Computed values

formula; symmetry; case; method; remark; result; lab value
BaSrIn; I4mm; -; r2SCAN; -; "absorption of a small sphere in water (400 to 700 nm) 38 μm²/μm³; absorption of a small sphere in water (700 to 1350 nm) 8.2 μm²/μm³"; -
MgSeS (S content 37.8%); No. 216; random alloy; r2SCAN+rVV10; -; "mixing energy 5.2 meV/atom; interaction parameter 0.044 eV per shared site; density 2.88 g/cm³; volume above Vegard's law -0.1 %"; -
La6AsP3S2; C2/m; -; r2SCAN+rVV10; -; "interband ε2 (0.5 eV) 1.6; interband ε2 (0.75 eV) 0.68; interband ε2 (1 eV) 0.40; interband ε2 (1.25 eV) 0.39; interband ε2 (1.5 eV) 0.64; interband ε2 (2 eV) 3.5"; -
VTl4Cl7; No. 12; -; r2SCAN+U+rVV10; -; "nearest neighbours (V–Cl) 2.36 Å; nearest neighbours (Tl–Cl) 2.86 Å"; -
LaIrSb; I41md; 121Sb Mössbauer spectrum; r2SCAN+rVV10; -; "isomer shift against InSb (Sb) 2.16 mm/s; quadrupole coupling (Sb) -0.97 mm/s; field gradient Vzz (Sb) 2.20 ×10²¹ V/m²; field gradient's asymmetry (Sb) 0.61"; -
Pd8Nb2Ta; No. 12; -; r2SCAN; -; "electrons per atom (filled shells, Ta 5d) 3.7; band centre from the Fermi level (filled shells, Ta 5d) -3.15 eV; electrons per atom (filled shells, Nb 4d) 4.1; band centre from the Fermi level (filled shells, Nb 4d) -2.91 eV; electrons per atom (filled shells, Pd 4d) 9.2; band centre from the Fermi level (filled shells, Pd 4d) -3.58 eV"; -
InVBF6; No. 1; -; r2SCAN+U+rVV10; -; "Curie temperature 1.0 K; mean field temperature 1.6 K; Curie Weiss temperature 1.6 K; magnon bandwidth 0.50 meV; spin wave stiffness 1.1 meV Å²; exchange stiffness 0.01 pJ/m"; -
CuLaSrTeSe2; No. 63; -; HSE06; -; "computed least direct gap 1.81 eV; computed band gap with spin-orbit coupling 1.63 eV; computed least direct gap with spin-orbit coupling 1.71 eV"; -
PdAs; Pnma; -; r2SCAN; -; "absorption of a small sphere in water (400 to 700 nm) 19 μm²/μm³; absorption of a small sphere in water (700 to 1350 nm) 3.9 μm²/μm³"; -
Heusler Co2FeGe; -; -; PBEsol+SOC; -; "density of states within about 0.2 eV of the Fermi level 1.099 states/eV per atom; largest spin moment on one atom 2.796 μB; largest orbital moment on one atom, in size 0.071 μB"; -
germanium(II) selenide; No. 87; -; r2SCAN+rVV10; -; computed least direct gap 1.19 eV; GeSe (orthorhombic layered, Pnma): smallest direct gap 1.21 eV (300 K, photoreflectance)
Au11MgSr; No. 12; -; r2SCAN; -; states at the Fermi level 0.24 per eV per atom; -
Mg4Y3Sr; No. 123; -; r2SCAN; -; "field gradient Vzz (Sr) -0.06 ×10²¹ V/m²; field gradient's asymmetry (Sr) 0.00; quadrupole coupling size (Sr) 0.406 MHz; highest NQR line (Sr) 0.068 MHz; field gradient Vzz (Mg) 0.38 ×10²¹ V/m²; field gradient's asymmetry (Mg) 0.68"; -
orthorhombic dicadmium stannate; -; -; HSE06; -; "computed widest gap near the Fermi level 2.086 eV; computed gap between filled and empty levels 2.086 eV"; -
β-silver orthovanadate; -; -; r2SCAN+SOC; The undoped crystal's own electrons and holes change the coefficient by 10 μV/K or more up to 10¹⁸ per cm³ at 600 K and up to 10¹⁹ at 900 K, and the second set's often at heavier doping and lower temperature too. Those values, of which some even have their sign reversed, hang on the gap, and on giving electrons and holes the same relaxation time. r2SCAN usually makes a gap too narrow. HSE06 gives these bands a gap of 1.98 eV; "undoped conductivity over relaxation time (a, 600 K) 0.0030 ×10¹⁸ per Ω m s; undoped conductivity over relaxation time (a, 900 K) 0.081 ×10¹⁸ per Ω m s; undoped conductivity over relaxation time (c, 600 K) 0.0026 ×10¹⁸ per Ω m s; undoped conductivity over relaxation time (c, 900 K) 0.071 ×10¹⁸ per Ω m s"; -
Pt2Zr4N(311) surface; No. 227; -; r2SCAN; -; surface energy 2.14 J/m²; -
Ti2NiAg2S6; No. 162; -; r2SCAN; -; "Neel temperature 44 K; mean field temperature 55 K; Curie Weiss temperature 21 K; magnon bandwidth 19 meV; fastest magnon speed 5.1 km/s"; -
B2 RuHf; No. 221; -; PBEsol+SOC; -; "superconducting temperature at other mu star (0.10) 0.00 K; superconducting temperature at other mu star (0.16) 0.00 K"; -
Zn2Pt4Pd3; No. 12; -; r2SCAN; -; "colour CIELAB (L*) 85; colour CIELAB (a*) 1; colour CIELAB (b*) 6; colour CIELAB (C*) 6"; -
Nb2WHfC4; No. 47; -; PBEsol; -; lowest optical phonon at the zone centre (negative if imaginary) 106.5 cm⁻¹; -
PuCs2Se3; No. 15; -; r2SCAN+rVV10; -; "sizes of spin moments (with spin-orbit coupling, Pu) 3.87 μB; net spin moment (with spin-orbit coupling) 3.87 μB per formula unit"; -
GeIn2Te4; No. 166; -; rVV10; -; formation energy -0.19 eV per atom; -
YRhCu4; Cmmm; -; r2SCAN; -; states at the Fermi level 0.32 per eV per atom; -
Au3LaCa; No. 63; -; r2SCAN; -; "permittivity at 633 nm (ε1) -5.2; permittivity at 633 nm (ε2) 9.6"; -